First-principles data

tau7-Al3Fe2Si3 was studied in r²SCAN, where its cell volume per atom equals 13.0 Å³ per atom. When it is measured, the volume is 13.52 Å³/atom (294 K, diffraction). CdRhPdZn (F-43m) was studied in HSE06, where its incompressibility equals 148 GPa. Within HSE06, rutile-type ZrO2 (P42/mnm) is found to have a theoretical minimum direct band gap of 5.28 eV, a theoretical electronic band gap Eg with SOC included of 5.24 eV, a density ρ of 5.35 g/cm3 and an energy above the convex hull of competing phases of 51 meV atom⁻¹. In experiments on ZrO2 (monoclinic, P21/c), the smallest direct gap is 5.3 eV (electron energy loss spectroscopy). In experiments on ZrO2 (phase not stated), the band gap is 5.8 eV (gate oxide) and the density is 5850 kg/m³, or 5.85 g/cm³. AsTe6Ti2 (C2/m, no. 12) was studied in r²SCAN+rVV10, where its As quadrupolar coupling constant CQ (absolute value) equals 32.5 MHz and its highest-frequency As NQR line equals 17.9 MHz. O4PbSiSr (P2_12_12_1, no. 19) was studied in HSE06, where its theoretical minimum direct band gap equals 5.04 eV, its theoretical electronic band gap Eg with SOC included equals 4.58 eV and its theoretical minimum direct band gap with spin-orbit coupling equals 4.58 eV. Within GGA-PBEsol, PdPt2Ti2 (P4/mbm, no. 127) is found to have a theoretical energy band gap of 0.00 eV. MgN3Ta2 (P6_3/mcm, no. 193) was studied in r²SCAN, where its EFG tensor eigenvalue Vzz for Mg equals -0.01 ×10²¹ V/m², its EFG tensor eigenvalue Vzz for N equals 0.68 ×10²¹ V/m², its N-site field-gradient asymmetry parameter equals 0.78, its N quadrupolar coupling constant CQ (absolute value) equals 0.335 MHz and its highest-frequency N NQR line equals 0.317 MHz. A neutral In vacancy (site 4 of 5) in As4GaIn5Sb2 (Pmm2, no. 25) (24-atom supercell, referenced to the pure elements) was studied in r²SCAN, where its formation enthalpy equals 2.78 eV. Within Boltzmann equation in r²SCAN, with Ca's mass set to 87.6, CaN2Zr (R-3m, no. 166) (temperature: 300, mass of: Ca, mass: 87.6) is found to have a κl,avg (300 K, BTE, r2SCAN, mass of one element modified) of 13.34 W/(m K), a r2SCAN Boltzmann-transport lattice thermal conductivity κl along the best-conducting direction at room temperature after mass substitution on one element of 14.22 W/(m K), a lowest directional κL at room temperature (r2SCAN, phonon BTE, mass of one element altered) of 11.57 W/(m K), a r2SCAN-BTE phonon thermal conductivity anisotropy factor (highest/lowest direction) at room temperature after changing the atomic mass of one element of 1.23, a mean phonon thermal conductivity of the isotopically pure crystal at room temperature from the Boltzmann transport equation in r2SCAN, with the mass of one element altered of 13.83 W/(m K) and a mean fractional linewidth ⟨Γ/ω⟩ at room temperature from the phonon BTE (r2SCAN, one element assigned a different mass) of 2.20 %. MnN3Zn2 (Cmc2_1, no. 36) was studied in r²SCAN + SOC, where its orbital moment of Mn with magnetisation in the [0.03 1 0] direction equals -0.015 Bohr magnetons. Within r²SCAN with HSE06 band edges, N on O's site in AgAlGe2O6 (C2/c) (site 8f at 0.15 0.46 0.47) (remark: further charges may be stable) is found to have a (0/1-) thermodynamic transition level above the valence band edge of 1.58 eV and a (0/1-) thermodynamic transition level below the conduction band edge of 1.66 eV. Within r²SCAN, A15 Nb3Sn (Pm-3n) is found to have a density ρ of 8.848 g/cm3, a mean nearest-neighbour distance of 2.730 angstrom, a length of lattice vector a of 5.304 angstrom and an average Nb-site bond length (14 nearest neighbors) of 3.082 angstrom. In experiments on it, the density is 8.92 g/cm³ and a = 5.287 Å (explosively synthesised, disordered, traces of unreacted elements). Within optB88-vdW, Al incorporated on the In sublattice (next to 4 Po) in AgAtIn2Po3 (P1, no. 1) (site fraction 1/8) (remark: doubtful: it includes the strain energy of another functional's geometry) is found to have a substitution energy of -0.27 eV. Within r²SCAN, Ba2RhSn6 (P-3m1, no. 164) is found to have an elastic constant C11 of 61.6 GPa, an elastic constant C12 of 16.8 GPa, an elastic constant C13 of 26.6 GPa, an elastic constant C33 of 96.6 GPa, an elastic constant C44 of 27.9 GPa and an elastic constant C14 of 0.7 GPa. Be2PN3 (Cmc21) (temperature: 300) was studied in Boltzmann equation in r²SCAN, where its average lattice thermal conductivity at room temperature (r2SCAN) equals 113.1 W/(m K), its r2SCAN BTE phonon thermal conductivity κph in the direction of poorest heat conduction at room temperature equals 94.06 W/(m K), its highest-to-lowest directional ratio of lattice thermal conductivity κl at room temperature obtained by solving the BTE with r2SCAN force constants equals 1.43, its mean relative phonon linewidth at room temperature (BTE, r2SCAN) equals 0.20 % and its proportion of κL due to wave-like phonon tunnelling at room temperature (Boltzmann equation, r2SCAN) equals 0.19 %. gamma-YDS was studied in r²SCAN, where its incompressibility equals 143 GPa. Experiment gives it a bulk modulus of 112 GPa (γ, ceramic).